Laboratory data

- CaEu2Cu2O6 (C2/c, Z = 4, diffraction): unit cell volume (experimental) 545 Å³
- YbB12 (UB12 type, Fm-3m, Z = 4): unit cell volume (experimental) 417 Å³
- PH9PtC3Cl2 (P21/c, Z = 4, 293 K, diffraction): unit cell volume (experimental) 797 Å³
- VS (Pnma, 8 atoms per cell, diffraction): unit cell volume (experimental) 113 Å³
- Po (simple cubic, Pm-3m, 1 atom, 263 K): unit cell volume (experimental) 37 Å³
- InNCe3 (cubic antiperovskite, Pm-3m, 5 atoms per cell): unit cell volume (experimental) 128 Å³
- VP2H4O9 (P4/ncc, Z = 4, 293 K, diffraction): unit cell volume (experimental) 641 Å³
- VSO5 (P4/n, 14 atoms per cell, diffraction): unit cell volume (experimental) 161 Å³
- NiAg2H24C6I4N6 (P6322, Z = 2, 293 K, diffraction): unit cell volume (experimental) 1010 Å³
- NpCl4 (tetragonal, I41/amd, Z = 4): unit cell volume (experimental) 511 Å³
- Sb5PO10 (P212121, 64 atoms per cell, diffraction): unit cell volume (experimental) 964 Å³
- AgAuF6 (R-3, hexagonal axes, Z = 3, 299 K, synchrotron powder XRD): unit cell volume (experimental) 364 Å³